DFT results

We ran r²SCAN+rVV10 with HSE06 band edges on a $\mathrm{Fe_{Ge}}$ center in SnGeS$_3$ (P2$_1$/c) (remark: further charges may be stable) and found that its zero phonon line (hole capture at charge -2) is 1.13 eV, its relaxation energy (hole capture at charge -2) is 0.30 eV, its mean phonon energy (hole capture at charge -2) is 28 meV and its emission peak if radiative (hole capture at charge -2) is 0.83 eV. We ran r²SCAN+rVV10 on CuPt-ordered AlGaAs$_2$ and found that its bulk modulus is 76 GPa. We ran r2SCAN meta-GGA on NbVSi2As2 (P4mm) and found that its shear modulus is 112 GPa, its Young's modulus is 271 GPa, its Poisson ratio is 0.21, its density is 6.36 g/cm³, its hydrostatic bulk modulus is 158 GPa and its universal anisotropy index is 0.17. When Au$_2$Cs$_3$Br (Immm) (pressurized to 3 GPa) is calculated with vdW-DF3-opt2 (remark: without LO-TO splitting), the top optical phonon is 124 cm-1. We ran revPBE on KIn(TeO3)2 (Pnma) and found that its energy of formation is -1.21 eV/atom. We ran r2SCAN meta-GGA on VNbP (P$\bar{6}$2m) and found that its plasma frequency is 1.85 eV, its rms Fermi velocity is 2.32 ×10⁵ m/s, its resistivity times mean free path is 34.7 ×10⁻¹⁶ Ω m², its lowest plasma frequency is 1.61 eV, its highest plasma frequency is 2.25 eV and its resistivity times mean free path along best axis is 22.1 ×10⁻¹⁶ Ω m². When Co substituting for Mn in Mn3Al10 (P63/mmc) (1 in 6) is calculated with r²SCAN+rVV10, the density of states within about 0.4 eV of the Fermi level is 0.380 states/eV per atom, the spin polarisation near the Fermi level is -15.53 %, the net spin moment of the cell is 9.393 μB and the largest spin moment on one atom is 2.183 μB. We ran r²SCAN+rVV10 with HSE06 band edges on a $\mathrm{Zn_{i}}$ center in BeZn$_3$Te$_4$ (P$\bar{4}$3m) (remark: further charges may be stable) and found that its unpaired electrons (charge +2) is 0.00, its unpaired electrons (charge +1) is 1, its unpaired electrons (charge 0) is 0.00 and its unpaired electrons (charge -2) is 0.00. We ran DFT-LDA on cobalt arsenic sulfide (CoAsS) (Pmn2$_1$) (+3.6% shear, axes [010] and [001]) (remark: without LO-TO splitting) and found that its top optical phonon is 430 cm-1. When ZnCdTe$_2$ (P$\bar{4}$m2) is calculated with HSE06 hybrid DFT, the calculated band gap is 1.75 eV. When Ti$_6$O (P$\bar{3}$1m) is calculated with CHGNet 0.3.0 (machine-learned potential) (remark: without LO-TO splitting), the top optical phonon is 179 cm-1. We ran r²SCAN+rVV10 on RhLiK$_2$Cl$_6$ (P$\bar{3}$m1) and found that its energy above hull is 0.0 meV/atom, its cohesive energy is 3.46 eV/atom and its density is 2.82 g/cm³. When distrontium silicate (Sr$_2$SiO$_4$) (P2$_1$/m) is calculated with r²SCAN shifted to the HSE06 gap, the onset of direct absorption at 1 per μm is 6.45 eV, the calculated onset above band gap is 0.24 eV, the onset of direct absorption at 10 per μm is 7.51 eV, the direct absorption at 589 nm is 0.00 per μm and the efficiency of an ideal solar cell 0.5 μm thick by direct absorption is 0.0 %. When a $\mathrm{Sn_{Bi}}$ center in ScBiTe$_3$ (R3m) (in the growth regime where the defect forms most readily) is calculated with r²SCAN+rVV10 with HSE06 band edges, the formation energy with Fermi level at valence band top (charge 0) is 0.17 eV and the formation energy with Fermi level at valence band top (charge -1) is 0.18 eV. When strontium tin oxide (SrSnO$_3$) (R$\bar{3}$c) is calculated with r2SCAN meta-GGA, the field gradient Vzz (Sr) is 4.54 ×10²¹ V/m², the field gradient's asymmetry (Sr) is 0.00, the quadrupole coupling size (Sr) is 33.5 MHz, the highest NQR line (Sr) is 5.59 MHz, the field gradient Vzz (Sn) is 1.20 ×10²¹ V/m² and the field gradient's asymmetry (Sn) is 0.00. Experimentally, SrSnO3 (Pnma) has a field gradient asymmetry of 0.73 (for Sr, by nuclear magnetic resonance) and a quadrupole coupling of 31.6 MHz (for Sr, for ⁸⁷Sr, by nuclear magnetic resonance). When SrMo$_2$O$_{12}$As$_2$ (P2$_1$/c) is calculated with r2SCAN meta-GGA, the elastic constant (C44) is 29.2 GPa, the elastic constant (C55) is 38.3 GPa, the elastic constant (C66) is 26.2 GPa, the elastic constant (C15) is -6.2 GPa, the elastic constant (C25) is 0.5 GPa and the elastic constant (C35) is -18.3 GPa. We ran r2SCAN meta-GGA on SnMgNd$_2$O$_6$ (P2$_1$/c) (remark: 4f levels left out) and found that its gap slope with pressure is 56.3 meV/GPa, its calculated gap slope with log volume is -8.81 eV, its calculated least direct gap slope with log volume is -9.34 eV and its hydrostatic bulk modulus is 157 GPa. When Rh$_3$Si$_2$ (P$\bar{3}$m1) is calculated with r2SCAN meta-GGA, the volume is 13.8 Å³/atom. We ran r2SCAN meta-GGA on Sn$_5$Te$_6$ (R$\bar{3}$m) and found that its root mean square Fermi speed is 0.46 ×10⁶ m/s, its coupling weighted logarithmic mean phonon energy is 7.2 meV, its coupling weighted root mean square phonon energy is 9.0 meV, its lambda times mean square phonon energy is 43 meV², its phonon energy below which half of lambda lies is 7.5 meV and its highest phonon energy is 20 meV. When SnGe$_2$Cl$_6$ (C2/c) is calculated with r²SCAN+rVV10, the electrons per atom (filled shells, Cl 3p) is 5.4 and the band centre from the valence band top (filled shells, Cl 3p) is -2.53 eV. When ULiNaSe$_3$ (C2/m) is calculated with r2SCAN meta-GGA, the site moments (U) is 2.04 μB. We ran PET-OMat-S (machine-learned potential) on Al$_3$InAs$_3$Sb (P3m1) and found that its lowest optical phonon at the zone centre (negative if imaginary) is 41.11 cm⁻¹, its mean lattice thermal conductivity at 300 K is 18.41 W/(m K), its lattice thermal conductivity across the c axis at 300 K is 21.96 W/(m K), its lattice thermal conductivity along the c axis at 300 K is 11.32 W/(m K) and its mean lattice thermal conductivity at 300 K with a single isotope of each element is 18.50 W/(m K). We ran r2SCAN meta-GGA on IrBiO$_4$ (P2$_1$/c) and found that its plasma frequency is 1.12 eV, its rms Fermi velocity is 1.19 ×10⁵ m/s, its resistivity times mean free path is 53.3 ×10⁻¹⁶ Ω m², its lowest plasma frequency is 0.90 eV, its highest plasma frequency is 1.42 eV and its resistivity times mean free path along best axis is 35.6 ×10⁻¹⁶ Ω m². When Au$_5$Sc (C2/m) is calculated with r2SCAN meta-GGA, the electrons per atom (filled shells, Sc 3d) is 1.8, the band centre from the Fermi level (filled shells, Sc 3d) is -3.10 eV, the electrons per atom (filled shells, Au 5d) is 9.7 and the band centre from the Fermi level (filled shells, Au 5d) is -4.66 eV. We ran r2SCAN meta-GGA on the Mössbauer signal from 121Sb nuclei in CdSbO$_2$Cl (P2$_1$/m) and found that its isomer shift against InSb (Sb) is -4.03 mm/s, its quadrupole coupling (Sb) is 15.08 mm/s, its field gradient Vzz (Sb) is -34.4 ×10²¹ V/m² and its field gradient's asymmetry (Sb) is 0.33. We ran r²SCAN+rVV10 on Ti3MnPd4 (P4/mmm) (-2.4% biaxial strain in the (001) plane, other dimensions held) and found that its density of states within about 0.2 eV of the Fermi level is 0.529 states/eV per atom. We ran r²SCAN+U on Rb4NpF10 (I4/m) and found that its sizes of spin moments (with spin-orbit coupling, Np) is 1.15 μB and its net spin moment (with spin-orbit coupling) is 0.90 μB per formula unit. We ran r²SCAN+rVV10 with HSE06 band edges on a $\mathrm{Se_{Te}}$ center in AuLaBaTeSe$_2$ (Cmcm) (in the growth regime where the defect forms most readily) and found that its formation energy with Fermi level at valence band top (charge 0) is -0.04 eV. We ran r2SCAN meta-GGA on Y$_4$CSe$_3$ (Cmmm) and found that its unscreened plasma energy of free electrons is 3.23 eV, its least unscreened plasma energy over polarisations is 2.98 eV, its lowest plasmon is 16.76 eV, its sunlight absorbed by an opaque piece is 63 %, its daylight through a 10 nm film is 60 % and its width of hyperbolic range is 0.00 eV. We ran r2SCAN meta-GGA on rock-salt TaC (Fm-3m) and found that its mean Bader charge (Ta) is 2.01 e and its mean Bader charge (C) is -2.01 e. When Cu2CrGeSe4 (I-42m) is calculated with DFT (PBEsol), the energy of formation is -0.17 eV/atom. We ran r2SCAN meta-GGA on the (10-11) surface of CrTc2C2 (P63/mmc) (no spin) and found that its work function is 4.83 eV.